With r2SCAN+rVV10, we obtain for rhombohedral NdSb7Te2 (R-3m) a ρ of 6.64 g/cc, an E_hull (compound itself excluded from the hull) of 134 meV atom⁻¹ and an electronic density of states at the Fermi level N(E_F) of 0.43 per eV per atom.
With r2SCAN+rVV10, we obtain for trigonal ZnPrLi2Sb2 (P3m1) a ρ of 5.83 g/cc and an electronic density of states at the Fermi level N(E_F) of 0.342 per eV per atom.
Calculations on Ca2PtPb (P4/mmm) with r2SCAN meta-GGA yield a ρ of 7.97 g/cc, an E_hull (compound itself excluded from the hull) of 23 meV atom⁻¹, a cohesive energy of 3.97 eV per atom and an electronic density of states at the Fermi level N(E_F) of 0.34 per eV per atom.
Calculations on the point defect C_Ga in β-GaSe (P6_3/mmc) (1-in-16 replacement) with r2SCAN+D3(BJ) (remark: doubtful: the moment doesn't fit the electron count, so bands are partly filled on this k-mesh) yield a total magnetic moment per cell of 0.556 Bohr magnetons and a maximum site-projected spin moment of 0.118 Bohr magnetons.
Calculations on Cu2HgI4 (P-42m) with r2SCAN meta-GGA yield an electron band mass of 0.27 mₑ.
With DFT (PBEsol), we obtain for cubic BeIrRhSi (F-43m) a ΔE_f of -0.79 eV per atom.
With PBEsol, at 300 K with vibrations, we obtain for tetragonal Al4In8Ag3Pt3 (P4/mmm) a PBEsol volume at room temperature including vibrational effects of 21.13 Å³/atom.
With DFT (PBE), we obtain for tetragonal ordered Ba0.5Sr0.5Hf0.5Ti0.5O3 (P4/nmm) a volume per atom of 13.7 Å³/atom.
Calculations on rhombohedral ordered Ge2.5Si0.5N4 (R-3m) with DFT (PBEsol) yield a lowest zone-center optical phonon frequency (negative if imaginary) of 149.2 cm^-1, an ε_∞ (isotropic average) of 6.552, a long-wavelength refractive index n_∞ averaged over polarisation directions of 2.560 and a signed birefringence (n_ε − n_ω) of -0.020.
With DFT (PBEsol), we obtain for zinc-blende ZnS ((001)-plane biaxial strain: -0.8%) a polycrystalline longitudinal sound velocity of 5.490 km s⁻¹, a shear sound speed (polycrystalline) of 2.846 km s⁻¹ and a θ_D^el of 355.3 K. As measured, unstrained ZnS (F-43m) has a transverse speed of sound of 2.78 km/s (from the shear modulus and density). As measured, unstrained ZnS (zincblende, F-43m) has a Debye temperature of 315 K. As measured, unstrained ZnS (β, F-43m) has a longitudinal speed of sound of 5.51 km/s.
With DFT (PBE), we obtain for orthorhombic ReV3B4 (Pmm2) a ρ of 8.53 g/cc, a cohesive energy of 6.85 eV per atom and an electronic density of states at the Fermi level N(E_F) of 0.47 per eV per atom.
With r2SCAN+U, we obtain for cubic UNiBa2O6 (Fm-3m) a theoretical electronic band gap of 1.65 eV.
With r2SCAN meta-GGA, we obtain for double perovskite LuCa2SbO6 a static ε_r of 17.4.
Calculations on Sb2O3 (Fd-3m) (-0.5% biaxial strain in the (001) plane) with rev-vdW-DF2 (remark: doubtful) yield a directionally averaged hole effective mass (harmonic mean) of 2.061 mₑ.
With r2SCAN meta-GGA, we obtain for ScGeSi (Cmcm) a width of the hyperbolic energy window of 0.00 eV, a C*_ab of 3, a CIE 1976 lightness (L*) of 78, an a* of 3, a b* (yellowness/blueness) of 0.00 and a lowest plasma energy ħω_p over all polarisations of 4.39 eV.
With r2SCAN+D4, we obtain for Li4BiS2Br3 (P3m1) a volume per atom of 23.9 Å³/atom.
With DFT (PBEsol), we obtain for tetragonal In2ZnLu (P4/mmm) a volume per atom of 20.8 Å³/atom.
Calculations on the neutral point defect V_N (site 2 of 4) in orthorhombic ordered Sc0.5Al0.25In0.25N (Pmm2) (biaxial ε_∥ = -1.6%, (001) plane in the ordered lattice's basis, cell size 32 atoms) with DFT (PBEsol) yield a mean outward displacement of first-shell atoms from the defect site of 0.017 Å and a largest displacement magnitude among host-lattice atoms of 0.266 Å.
Calculations on orthorhombic Bi2Ba2O5 (Pbam) with r2SCAN+rVV10 yield a ρ of 8.01 g/cc, an E_hull (compound itself excluded from the hull) of 16 meV atom⁻¹ and a cohesive energy of 4.78 eV per atom.
With MACE-MPA-0 (machine-learned potential), we obtain for YbSi (Cmcm) (+1.6% uniaxial strain along [100], other dimensions held) a lowest zone-center optical phonon frequency (negative if imaginary) of 61.85 cm^-1.
Calculations on rhombohedral B2PSb (R3m) with PBE+D3 yield a volume per atom of 14.8 Å³/atom.
With r2SCAN meta-GGA, we obtain for trigonal LaRb3F6 (P-31c) a net spin moment of 0.00 Bohr magnetons per atom.
Calculations on post-perovskite CoNaF3 with r2SCAN+U yield a ρ of 4.05 g/cc and an E_hull (compound itself excluded from the hull) of 15 meV atom⁻¹.
Calculations on LiOH·H2O (C2/m) with HSE06 hybrid DFT yield a net spin moment of 0.00 Bohr magnetons per atom.
With PBE+D3, we obtain for C3SeBr (C2/c) a ΔE_f of 0.37 eV per atom.
With DFT (PBE), we obtain for rhombohedral ordered Al0.5In0.5N (R-3m) (remark: doubtful: it includes the strain energy of another functional's geometry) a ΔE_f of -0.28 eV per atom.
Calculations on CsAuF4 (Immm) with G0W0 with spin-orbit coupling yield a theoretical electronic band gap of 6.48 eV.
Calculations on tetragonal ordered Hf0.5Ti0.5C (I4_1/amd) with PET-OMAD-S (machine-learned potential) yield a volume per atom of 11.1 Å³/atom.
Calculations on tetragonal GaCsI4 (I-4) with r2SCAN+rVV10 yield a net spin moment of 0.00 Bohr magnetons per atom.
With DFT (PBE), we obtain for triclinic TiTlAsSe5 (P-1) a ΔE_f of -0.50 eV per atom.
Calculations on the (1 1 0) surface of tetragonal PbHf2 (I4/mmm) with r2SCAN+rVV10 yield a vacuum work function of 4.18 eV.
With PBEsol with the coupling to phonons, we obtain for cubic SnAg3 (Pm-3m) an electronic specific heat coefficient γ of 3.97 mJ/(mol K²).